Simulation summary

When orthorhombic AlTi3O6 (Pna2_1) is calculated with r²SCAN, the total magnetic moment per atom is 0.0 μ_B/atom.
We ran r²SCAN on cubic ZrPdCuAl (F-43m) and found that its absorption cross section per unit volume of a small sphere in water from 400 to 700 nm is 16 μm²/μm³ and its absorption cross section per unit volume of a small sphere in water from 700 to 1350 nm is 5.5 μm²/μm³.
We ran r²SCAN on Y2HgO4 (C2/m) and found that its electron density-of-states effective mass is 1.5 mₑ, its NC (300 K) is 4.8e+19 per cm³, its splitting between the lowest and second-lowest conduction bands is 1.51 eV, its mh is 3.2 mₑ, its hole density-of-states effective mass is 6.7 mₑ and its effective valence band density of states (300 K) is 4.4e+20 per cm³.
When rhombohedral CaThP2 (R-3m) (wavelength: 248) is calculated with HSE06 with independent particles, the linear absorption coefficient at a wavelength of 248 nm from HSE06 hybrid-functional bands is 99.35 per μm and the independent-particle optical dielectric constant from the HSE06 band structure is 10.42.
We ran r²SCAN on orthorhombic MgCdZnHgTe4 (Pmm2) (-2% uniaxial strain along [010]) and found that its theoretical electronic band gap is 1.0 eV.
When B8 MgTe is calculated with PET-OMat-S (machine-learned potential), the mean atomic volume is 27 Å^3/atom. In experiments on MgTe (P63mc), the volume is 33.00 Å³/atom (diffraction).
When RbMnThSe3 (Cmcm) is calculated with r2SCAN+rVV10, the heat of formation is -1.5 eV per atom.
When triclinic Sr2MnGaS5 (P1) is calculated with r²SCAN, the average Sr Bader charge is 1.55 e, the average Mn Bader charge is 1.34 e, the average Ga Bader charge is 1.29 e and the average S Bader charge is -1.15 e.
When rhombohedral FeSb3(PO4)6 (R3) is calculated with r2SCAN+U, the paramagnetic Curie temperature θp is -0.54 K.
We ran r2SCAN+U on Mn5VO8 (C2/m) and found that its onset of opposite-spin states below the top of the valence band is 0.08 eV and its spin splitting between the conduction band edges is 0.71 eV.
We ran r²SCAN on tetragonal Sc4HfCo5 (P4/mmm) and found that its reflectance (λ = 450 nm) is 50 %, its reflectance (λ = 550 nm) is 46 %, its reflectance (λ = 633 nm) is 43 % and its reflectance (λ = 650 nm) is 43 %.
We ran r2SCAN+rVV10 on hexagonal CsZr5N6 (P6_3/mmc) and found that its total magnetic moment per atom is 0.0 μ_B/atom.